Computed values

r2SCAN gives B19 IrW [Pmma] (calculated at 600 K) (remark: metallic, and in good metals electrons carry most of the heat; by r2SCAN, their part is 62 W/(m K) at 300 K; the lattice part leaves out scattering by electrons, so may be too high) a lattice thermal conductivity (a) of 18 W/(m K), a lattice thermal conductivity (b) of 24 W/(m K) and a lattice thermal conductivity (c) of 11 W/(m K).

r²SCAN+rVV10 predicts that Se5Ti [Cmcm] (calculated at 600 K) (remark: metallic, and in good metals electrons carry most of the heat; the lattice part leaves out scattering by electrons, so may be too high) has a lattice thermal conductivity of 1.8 W/(m K), an isotopically pure lattice thermal conductivity of 1.8 W/(m K), a lattice thermal conductivity in 100 nm grains of 1.6 W/(m K), a lattice thermal diffusivity of 1.1 mm²/s, an isochoric heat capacity of 1.68 MJ/(m³ K) and a heat capacity weighted anharmonic linewidth percent of frequency of 4.7.

r2SCAN gives Ga2N4Sr3 [Pnna] (calculated at 600 K) a lattice thermal conductivity of 1.6 W/(m K), an isotopically pure lattice thermal conductivity of 1.6 W/(m K), a lattice thermal conductivity in 100 nm grains of 1.5 W/(m K), a lattice thermal diffusivity of 0.66 mm²/s, an isochoric heat capacity of 2.44 MJ/(m³ K) and a heat capacity weighted anharmonic linewidth percent of frequency of 5.3.

r²SCAN+U gives O4SiV2 [Fd-3m] (calculated at 300 K) a lattice thermal conductivity of 39 W/(m K), an isotopically pure lattice thermal conductivity of 40 W/(m K), a lattice thermal conductivity in 100 nm grains of 19 W/(m K), a lattice thermal diffusivity of 14 mm²/s, an isochoric heat capacity of 2.84 MJ/(m³ K) and a heat capacity weighted anharmonic linewidth percent of frequency of 0.64.

r²SCAN+rVV10 gives PdSe2 [P2_1/c] (calculated at 300 K) a lattice thermal conductivity (a) of 4.2 W/(m K), a lattice thermal conductivity (b) of 12 W/(m K) and a lattice thermal conductivity (c) of 19 W/(m K). In experiments on PdSe2 (Pbca), the thermal conductivity is 9.4 W/(m K) (nanostructure, 9.6 nm, in the basal plane, 295 K, suspended thermal bridge).

r2SCAN gives Al2CO [I-42d] (calculated at 600 K) a lattice thermal conductivity (a) of 17 W/(m K), a lattice thermal conductivity (b) of 17 W/(m K) and a lattice thermal conductivity (c) of 20 W/(m K).

r²SCAN+U predicts that MnO8P2Sr [P-3] (calculated at 600 K) has a lattice thermal conductivity of 1.7 W/(m K), an isotopically pure lattice thermal conductivity of 1.7 W/(m K), a lattice thermal conductivity in 100 nm grains of 1.7 W/(m K), a lattice thermal diffusivity of 0.57 mm²/s, an isochoric heat capacity of 3.04 MJ/(m³ K) and a heat capacity weighted anharmonic linewidth percent of frequency of 7.4.

r2SCAN gives CrBe2 [P63/mmc] (at 300 K) a lattice thermal conductivity (a) of 44 W/(m K), a lattice thermal conductivity (b) of 44 W/(m K) and a lattice thermal conductivity (c) of 50 W/(m K).

r2SCAN gives CaLiO4V [Cmcm] (calculated at 300 K) a lattice thermal conductivity (a) of 6.0 W/(m K), a lattice thermal conductivity (b) of 4.4 W/(m K) and a lattice thermal conductivity (c) of 5.7 W/(m K).

r²SCAN+rVV10 predicts that CsTe3TmZn [Cmcm] (calculated at 300 K) has a lattice thermal conductivity of 1.2 W/(m K), an isotopically pure lattice thermal conductivity of 1.2 W/(m K), a lattice thermal conductivity in 100 nm grains of 0.97 W/(m K), a lattice thermal diffusivity of 1.1 mm²/s, an isochoric heat capacity of 1.16 MJ/(m³ K) and a heat capacity weighted anharmonic linewidth percent of frequency of 2.1.

r2SCAN predicts that F6PdRb2 [P6_3mc] (calculated at 300 K) has a lattice thermal conductivity of 0.73 W/(m K), an isotopically pure lattice thermal conductivity of 0.73 W/(m K), a lattice thermal conductivity in 100 nm grains of 0.68 W/(m K), a lattice thermal diffusivity of 0.34 mm²/s, an isochoric heat capacity of 2.14 MJ/(m³ K) and a heat capacity weighted anharmonic linewidth percent of frequency of 6.3.

r2SCAN gives B2O4Zn [C2/c] (calculated at 600 K) a lattice thermal conductivity of 5.4 W/(m K), an isotopically pure lattice thermal conductivity of 5.5 W/(m K), a lattice thermal conductivity in 100 nm grains of 4.9 W/(m K), a lattice thermal diffusivity of 1.3 mm²/s, an isochoric heat capacity of 4.25 MJ/(m³ K) and a heat capacity weighted anharmonic linewidth percent of frequency of 3.5.

r2SCAN gives orthorhombic antiperovskite Ca3OSi [Pnma] (calculated at 600 K) a lattice thermal conductivity of 1.8 W/(m K), an isotopically pure lattice thermal conductivity of 1.9 W/(m K), a lattice thermal conductivity in 100 nm grains of 1.8 W/(m K), a lattice thermal diffusivity of 0.95 mm²/s, an isochoric heat capacity of 1.94 MJ/(m³ K) and a heat capacity weighted anharmonic linewidth percent of frequency of 5.9.

r2SCAN predicts that BCa2FN2 [Pnma] (calculated at 600 K) has a lattice thermal conductivity (a) of 2.1 W/(m K), a lattice thermal conductivity (b) of 3.3 W/(m K) and a lattice thermal conductivity (c) of 1.5 W/(m K).

r2SCAN gives KNaPrTaO5 [P4/nmm] (at 300 K) a lattice thermal conductivity (a) of 3.1 W/(m K), a lattice thermal conductivity (b) of 3.1 W/(m K) and a lattice thermal conductivity (c) of 2.0 W/(m K).

r²SCAN+rVV10 gives Sc2VTe4 [Cm] (at 300 K) a lattice thermal conductivity of 4.3 W/(m K), an isotopically pure lattice thermal conductivity of 4.4 W/(m K), a lattice thermal conductivity in 100 nm grains of 2.7 W/(m K), a lattice thermal diffusivity of 3.0 mm²/s, an isochoric heat capacity of 1.44 MJ/(m³ K) and a heat capacity weighted anharmonic linewidth percent of frequency of 1.2.